Simulation summary

Cd4TeS3 in I-42m; r2SCAN+rVV10; ρ: 5.14 g/cm3; signed distance to the hull of all other phases (positive above): 23 meV atom⁻¹; atomisation energy per atom: 2.83 eV per atom
wollastonite-1A (CaSiO3); r2SCAN; ρ: 2.91 g/cm3; signed distance to the hull of all other phases (positive above): -28 meV atom⁻¹; atomisation energy per atom: 6.33 eV per atom [experimental value: density 2.905 g/cm³ (wollastonite, triclinic)]
BaLaCuTe3 in Pnma, No. 62; r2SCAN+rVV10; ρ: 6.03 g/cm3; signed distance to the hull of all other phases (positive above): -2 meV atom⁻¹; atomisation energy per atom: 4.54 eV per atom
amorphous Hf0.76Al0.24O1.462N0.279; r2SCAN+rVV10 (remark: a learned potential made the glass); mass density: 8.522 g/cm3; Young's modulus E: 153 GPa; average coordination number of the cations: 5.90; bond length averaged over all bonds: 2.065 Å; formation energy relative to the pure elements: -3.26 eV per atom
Mg6As in Pmmn; r2SCAN; ρ: 2.27 g/cm3; signed distance to the hull of all other phases (positive above): 51 meV atom⁻¹; atomisation energy per atom: 2.11 eV per atom; N(E_F): 0.29 per eV per atom
SrSn2O3 in Pcca, No. 54; r2SCAN+rVV10 (remark: elastically unstable); ρ: 4.60 g/cm3
CoInSn2 in Aea2, No. 41; r2SCAN; ρ: 8.11 g/cm3; atomisation energy per atom: 3.35 eV per atom; N(E_F): 0.454 per eV per atom
Ni2HfGa in P63/mmc, No. 194; revTPSS; ρ: 10.92 g/cm3; N(E_F): 0.58 per eV per atom
Ba3ScInN4 in Pnna, No. 52; r2SCAN; ρ: 5.69 g/cm3; signed distance to the hull of all other phases (positive above): 127 meV atom⁻¹
ordered In0.25Al0.5Ga0.25P0.75Sb0.25 in Ima2, No. 46; HSE06; ρ: 3.971 g/cm3; nearest-neighbor distance averaged over all atoms: 2.436 Å; unit-cell parameter a: 8.133 Å; b: 8.121 Å; unit cell dimension c: 11.48 Å
MoZn7 in Fm-3m; r2SCAN; ρ: 8.02 g/cm3; signed distance to the hull of all other phases (positive above): 24 meV atom⁻¹; atomisation energy per atom: 1.99 eV per atom; N(E_F): 0.27 per eV per atom
SrCaYBiO6 in P-1, No. 2; r2SCAN; ρ: 6.04 g/cm3; signed distance to the hull of all other phases (positive above): 3 meV atom⁻¹; atomisation energy per atom: 5.40 eV per atom
Sr3PbMg2Mo2O12 in P42/n, No. 86; PBEsol; ρ: 6.12 g/cm3; signed distance to the hull of all other phases (positive above): 22 meV atom⁻¹
Na3AlP2 in Ibam, No. 72; r2SCAN; ρ: 1.958 g/cm3; nearest-neighbor distance averaged over all atoms: 2.634 Å; unit-cell parameter a: 6.759 Å; b: 13.20 Å; unit cell dimension c: 6.003 Å; mean nearest-neighbour (NN) distance of phosphorus for a coordination number of 2: 2.413 Å [experimental value: density 1.94 g/cm³ (orthorhombic, calculated from X-ray cell), a = 6.773, b = 13.194, c = 6.077 Å (diffraction, on the paper's own axes)]
TlVF3 in P63/mmc, No. 194; r2SCAN; ρ: 6.39 g/cm3; atomisation energy per atom: 4.43 eV per atom
YPt2In in Fm-3m, No. 225; r2SCAN; ρ: 12.73 g/cm3; nearest-neighbor distance averaged over all atoms: 2.930 Å; unit-cell parameter a: 6.766 Å; ⟨d_NN⟩ (Y site, 8-fold coordination): 2.930 Å
Ag5Al in Cmmm, No. 65; r2SCAN; ρ: 9.287 g/cm3; nearest-neighbor distance averaged over all atoms: 2.837 Å; unit-cell parameter a: 4.064 Å; b: 12.10 Å; unit cell dimension c: 4.120 Å; ⟨d_NN⟩ (Ag site, 12-fold coordination): 2.883 Å
ordered Ba0.5Sr0.5Zn0.5Cd1.5AlSi in P1, No. 1; r2SCAN; ρ: 5.300 g/cm3; nearest-neighbor distance averaged over all atoms: 2.772 Å; unit-cell parameter a: 6.410 Å; b: 6.412 Å; unit cell dimension c: 6.472 Å; mean nearest-neighbour (NN) distance of strontium for a coordination number of 16: 3.525 Å
MnCo2Sn in Fm-3m, No. 225, +3% uniaxial strain parallel to [110]; PBEsol; ρ: 9.302 g/cm3; nearest-neighbor distance averaged over all atoms: 2.539 Å; minimum first-shell distance around Mn: 2.535 Å; distance from Mn to its farthest first-shell neighbor: 2.599 Å; mean transverse normal strain: -0.809 %
Sc5Pd3 in P63/mcm, No. 193; r2SCAN; ρ: 5.75 g/cm3
La3Ga5ZrO14 in P321; r2SCAN; ρ: 5.82 g/cm3; signed distance to the hull of all other phases (positive above): 4 meV atom⁻¹; atomisation energy per atom: 5.98 eV per atom
ZrTiZnN in Cmcm, No. 63; r2SCAN; ρ: 6.51 g/cm3; signed distance to the hull of all other phases (positive above): -18 meV atom⁻¹; atomisation energy per atom: 5.37 eV per atom; N(E_F): 0.50 per eV per atom
La2AgCuO2Se2 in P-4m2; r2SCAN; ρ: 6.92 g/cm3
amorphous (HfO2)0.464(ZrO2)0.431(Al2O3)0.105; r2SCAN+rVV10 (remark: a learned potential made the glass); mass density: 6.944 g/cm3; Young's modulus E: 143.174 GPa; average coordination number of the cations: 6.074; bond length averaged over all bonds: 2.067 Å; formation energy relative to the pure elements: -3.606 eV per atom
Ag4(SO4)Te in P213, No. 198; r2SCAN; ρ: 6.51 g/cm3; signed distance to the hull of all other phases (positive above): -13 meV atom⁻¹; atomisation energy per atom: 3.56 eV per atom
ordered ReTiS1.5Te2.5 in P3m1, No. 156; r2SCAN+rVV10; ρ: 7.097 g/cm3; nearest-neighbor distance averaged over all atoms: 2.577 Å; unit-cell parameter a: 3.523 Å; unit cell dimension c: 26.17 Å; ⟨d_NN⟩ (Re site, 6-fold coordination): 2.557 Å
amorphous W56Si5N39; r2SCAN (remark: a learned potential made the glass); mass density: 13.9 g/cm3
amorphous (Al2O3)0.266(SiO2)0.405(BaO)0.329; r2SCAN+rVV10 (remark: a learned potential made the glass); mass density: 3.509 g/cm3; Young's modulus E: 66.459 GPa; average coordination number of the cations: 5.048; bond length averaged over all bonds: 2.171 Å; formation energy relative to the pure elements: -3.198 eV per atom
MnIr2 in Cmcm; r2SCAN (remark: not the ground state; doubtful); ρ: 18.68 g/cm3; nearest-neighbor distance averaged over all atoms: 2.608 Å; unit-cell parameter a: 2.679 Å; b: 13.80 Å; unit cell dimension c: 4.226 Å; ⟨d_NN⟩ (Mn site, 12-fold coordination): 2.640 Å
ScPt3B in P4mm; r2SCAN; ρ: 14.18 g/cm3; atomisation energy per atom: 6.35 eV per atom; N(E_F): 0.215 per eV per atom
Fe3Co4Al in R-3m, No. 166; r2SCAN; ρ: 7.81 g/cm3; signed distance to the hull of all other phases (positive above): -5 meV atom⁻¹; atomisation energy per atom: 4.87 eV per atom; N(E_F): 0.15 per eV per atom
InP3N4 in Cm; PBEsol; ρ: 4.079 g/cm3; nearest-neighbor distance averaged over all atoms: 1.730 Å; unit-cell parameter a: 7.976 Å; b: 2.745 Å; unit cell dimension c: 10.39 Å; β (conventional cell): 109.2 °